Simulation summary

1. Pd8CuAg5Hg2 (P4/mmm): DFT-r2SCAN bulk modulus B0 139 GPa
2. tetragonal Li2InBS4 (I-4, no. 82): PET-OMAD-S (machine-learned potential) bulk modulus B0 50 GPa
3. skutterudite RhSb3: BEEF-vdW bulk modulus B0 80 GPa [measured: bulk modulus 95 GPa (skutterudite, powder, 298 K, Birch fit below 10 GPa, B0' fixed at 6, high-pressure XRD)]
4. trigonal Pd2Te3 (P-3m1, no. 164): r2SCAN+rVV10 bulk modulus B0 77 GPa
5. triclinic C2H8Br3CuNO (P-1, no. 2): r2SCAN+rVV10 bulk modulus B0 17 GPa
6. beta-CaB4O7: DFT-r2SCAN bulk modulus B0 144 GPa
7. monoclinic C14H20CoSi2 (P21, no. 4): r2SCAN+rVV10 bulk modulus B0 10 GPa
8. tetragonal Pt5GeAs (P4/mmm, no. 123): DFT-r2SCAN bulk modulus B0 202 GPa
9. C2H5Li2NO6S (Pna21): r2SCAN+rVV10 bulk modulus B0 37 GPa
10. cubic MgGa3 (Pm-3m, no. 221): DFT-r2SCAN bulk modulus B0 58 GPa
11. Na2Ni3(PO4)2(OH)2 (C2/m): r2SCAN+U bulk modulus B0 96 GPa
12. chalcopyrite ZnGeP2: r2SCAN+D3 bulk modulus B0 88 GPa [measured: bulk modulus 79 GPa (energy-dispersive x-ray diffraction in a diamond anvil cell)]
13. Y5BSe4 (I4/m): DFT-r2SCAN bulk modulus B0 79 GPa
14. Mg5Pd6Sn (Cmmm): DFT-r2SCAN bulk modulus B0 110 GPa
15. cubic Ca3Ni4Al4 (I-43m, no. 217): DFT-r2SCAN bulk modulus B0 81 GPa
16. orthorhombic Tb2Ni3Si5 (Ibam, no. 72): DFT-r2SCAN bulk modulus B0 145 GPa